{"formula": "Ba2ZnSb2", "sg": "Cmc21, No. 36", "xc": "r²SCAN+rVV10", "ratio of bulk to shear moduli (K/G)": 1.88, "longitudinal sound velocity [km s⁻¹]": 3.31, "vt [km s⁻¹]": 1.85, "mean acoustic wave velocity [km s⁻¹]": 2.06, "Debye temperature (ΘD) [K]": 185, "theoretical minimum κL [W m-1 K-1]": 0.36}
{"formula": "YGaF6", "sg": "Fm-3m", "xc": "HSE06", "calculated minimum direct energy gap [eV]": 9.03, "calculated SOC-corrected band gap [eV]": 9.02}
{"formula": "3R-silver gallium oxide", "xc": "PBEsol", "elastic stiffness constant C33 [GPa]": 438, "elastic stiffness constant C44 [GPa]": 16.2, "elastic stiffness constant C66 [GPa]": 77.7}
{"formula": "ordered In₀.₈₇₅Al₀.₁₂₅P", "sg": "F-43m, #216", "case": "Er incorporated on the In sublattice, Wyckoff position 24g (0.0, 0.25, 0.25), chemical potential limit giving the lowest defect formation energy", "xc": "r²SCAN+rVV10 with HSE06 band edges", "E_form (EF at midgap) [eV]": 1.68}
{"formula": "strontium trisulfide (SrS3)", "sg": "Aea2, No. 41", "case": "P at the S position (P_S), 4a position (0, 0, 0.46), optimal growth conditions for forming this defect", "xc": "r²SCAN+rVV10 with HSE06 band edges", "E_form (EF at midgap) [eV]": 1.81}
{"formula": "CoPt4Cu", "sg": "P4/mmm, No. 123", "xc": "r²SCAN", "calculated energy gap [eV]": 0.0}
{"formula": "argon (Ar)", "sg": "Fm-3m, No. 225", "case": "at p = 4 GPa", "measured": "Ar (solid, Fm-3m) at ambient pressure: bulk modulus = 2.7 GPa (temperature above 0 K)", "xc": "LDA", "bulk modulus B0 [GPa]": 29}
{"formula": "ScPt5Bi2", "sg": "I4/mmm", "xc": "r²SCAN", "bulk modulus B0 [GPa]": 51}
{"formula": "NiPd4Pt2", "sg": "Cmmm, No. 65", "xc": "r²SCAN", "enthalpy of formation [eV/atom]": 0.0}
{"formula": "Ca5AuGa4", "sg": "P4/mmm, No. 123", "xc": "r²SCAN", "density of states at the Fermi level with spin-orbit coupling [per eV per atom]": 0.44}
{"formula": "rock-salt InAs", "sg": "Fm-3m", "case": "at 1 GPa", "measured": "InAs (F-43m) at ambient pressure: volume = 27.79 Å³/atom (diffraction)", "xc": "LDA", "volume [Å3/atom]": 22}
{"formula": "Hf6CuP2", "sg": "P-62m", "xc": "r²SCAN", "reflectivity (450 nm) [%]": 49, "reflectivity (550 nm) [%]": 51, "reflectivity (633 nm) [%]": 54, "reflectivity (650 nm) [%]": 53}